formula  symmetry  case  method  remark  result  expt.
Th$_{3}$Tc$_{3}$Ga$_{8}$  Immm  -  r2SCAN  -  current spin polarization P (majority minus minority) 0.0 %; lowest Drude plasma frequency in any crystal direction 2.20 eV; largest principal plasma frequency 2.39 eV; resistivity × mean free path (ρλ) 28.2 10⁻¹⁶ Ω m²; ρ$_{0λ}$ along the optimal transport axis 25.3 10⁻¹⁶ Ω m²; ρ × λ (worst-case axis) 30.8 10⁻¹⁶ Ω m²  -
Cu$_{3}$Rh  Pm-3m  -  rSCAN  doubtful: it includes the strain energy of another functional's geometry  E$_{f}$ 0.04 eV atom⁻¹  -
TiMo$_{2}$AlC$_{2}$  P6$_{3}$/mmc  -  r2SCAN  -  ρ(300 K) for 8 nm × 8 nm wire from r2SCAN 55.6 micro-ohm cm  -
HgZnF4  P2/c  -  r2SCAN  -  dimensionless Fröhlich parameter α (electrons) 3.55; large-polaron binding energy E$_{p}$ (electrons) 130.1 meV; ⟨ħω_LO⟩ 35 meV; optical dielectric constant entering the Fröhlich polaron model 2.89; static dielectric constant used in the polaron calculation 12.6  -
TiSSe  P3m1  two-dimensional structure, N = 2 layers  r²SCAN+D3(BJ)  -  cleaving energy 0.44 J m⁻²  -
Co7Si  Im-3m  -  r2SCAN  -  site magnetic moment (max.) 2.09 μB; net magnetization 1.71 T; absolute value of the spin polarization at E$_{F}$ 57 %; magnetic energy difference ΔE = E$_{other}$ − E$_{FM}$ (lowest-energy other order) 128 meV per magnetic atom  -
LiInO$_{2}$  I4$_{1}$/amd  ε$_{biaxial}$ = +1.2%, strain plane (001)  HSE06  -  calculated widest DOS gap near the Fermi level E$_{F}$ 3.513 eV; calculated energy gap between occupied and unoccupied states 3.513 eV  unstrained LiInO2 (tetragonal, I41/amd): band gap = 4.0 eV (powder, UV-vis diffuse reflectance)
rhombohedral K$_{2}$Sn$_{2}$O$_{3}$  R-3m  -  r²SCAN+rVV10  -  quadrupolar splitting (QS) of tin-119 1.89 mm/s  -
NiMn$_{2}$VO$_{6}$  R3  -  r²SCAN+rVV10  -  atomic volume 9.6 Å³ per atom  -
SnC  P6$_{3}$mc  -  PBEsol  -  conduction-band effective mass 0.08 m₀  -
KLiSe  P4/nmm  -  LDA  -  lowest ω$_{opt}$(Γ) (< 0 if imaginary) 94.10 cm^-1  -
BaPt4Sb12  Im-3  -  PBEsol  -  PBEsol orientation-averaged coefficient of linear thermal expansion α at 300 K in the full quasiharmonic approximation 8.6 10⁻⁶/K; PBEsol percentage of the other modes' thermal expansion cancelled at 300 K by phonons that stiffen on expansion 7 %  -
Heusler Ir2MnAl  Fm-3m  -  r2SCAN  -  net spin moment 0.00 μB per atom  -
LiLuS$_{2}$  R-3m  -  r2SCAN  -  B$_{0}$ 54 GPa  -
YSc$_{2}$InN$_{4}$  Cmmm  -  PET-OMAD-S+D3(BJ) (machine-learned potential)  -  lowest ω$_{opt}$(Γ) (< 0 if imaginary) 135.6 cm^-1  -
Sr$_{2}$CuFeO$_{4}$  P4/mmm  -  a learned potential, which relaxed it where DFT didn't  -  MLIP equilibrium volume V$_{0}$ 14.57 Å³ per atom; ΔE$_{f}$ (MLIP-only relaxation) -2.247 eV atom⁻¹; distance to the convex hull for the structure optimised solely with a machine-learnt potential 34 meV per atom  -
Cd$_{2}$TiSnO$_{6}$  R3  -  PET-OMAD-S (machine-learned potential)  -  atomic volume 12.4 Å³ per atom  -
RbTaOCl$_{4}$  P4  -  HSE06  -  calculated electronic band gap 4.25 eV  -
LaRh4Be6  P-6m2  -  r2SCAN  -  crystallographic density D$_{x}$ 7.11 g/cm3; cohesion energy 4.72 eV atom⁻¹; DOS at the Fermi level 0.391 per eV per atom  -
SrCa2Sb2  P-3m1  -  r²SCAN+rVV10  without LO-TO splitting  highest optical phonon frequency at Γ 196 cm^-1  -
SrTiF$_{6}$  R-3m  -  r2SCAN  -  net spin moment 0.00 μB per atom  -
ordered Al$_{0.5}$Ga$_{0.5}$P  R3m  -  PBEsol  -  atomic volume 20.3 Å³ per atom  -
SiC  Pmn2$_{1}$  -  PBE  -  net spin moment 0.00 μB per atom  -
LuScPd  Pnma  -  r2SCAN  -  crystallographic density D$_{x}$ 8.24 g/cm3; formation energy ΔE$_{cp}$ relative to the most competing phases -11 meV per atom; cohesion energy 4.81 eV atom⁻¹; DOS at the Fermi level 1.03 per eV per atom  -
ordered Ge$_{0.5}$Si$_{2.5}$N$_{4}$  Pm  -  LDA  -  E$_{f}$ -1.29 eV atom⁻¹  -
rocksalt RbI  -  -  PBEsol  -  calculated electronic band gap 3.79 eV  band gap = 6.15 eV (NaCl structure)
HfTaC$_{2}$  P-3m1  -  r2SCAN  -  lowest ω$_{opt}$(Γ) (< 0 if imaginary) 45.76 cm^-1; phonon resistivity ρ$_{ph}$ perpendicular to c at T = 300 K 39.57 micro-ohm cm; phonon contribution to the c-axis resistivity at 300 K 27.33 micro-ohm cm; electron-phonon coupling constant λ 0.786; electronic mean free path at T = 300 K 4.071 nm  -
CaPt$_{3}$P  P4mm  -  isotropic Eliashberg theory in PBEsol  -  isotropic Eliashberg T$_{c}$ 2.2 K  CaPt3P (antiperovskite-based tetragonal, P4/nmm): superconducting temperature = 6.6 K
AuCu3-type ThSn$_{3}$  -  -  PBEsol  -  E$_{f}$ -0.52 eV atom⁻¹  -
Cs$_{2}$Zn$_{3}$Se$_{4}$  Ibam  -  r2SCAN  -  reaction energy for loss of selenium as a solid 1.86 eV atom⁻¹; first-stage gravimetric selenium release capacity 20.3 %  -
K2CrH2O  Immm  -  r2SCAN  -  crystallographic density D$_{x}$ 2.44 g/cm3; cohesion energy 2.89 eV atom⁻¹  -
Cs$_{2}$MnFe(CN)$_{6}$  Fm-3m  -  r²SCAN+rVV10  -  site magnetic moment (max.) 4.19 μB; net magnetization 0.20 T; magnetic energy difference ΔE = E$_{other}$ − E$_{FM}$ (lowest-energy other order) 1 meV per magnetic atom  -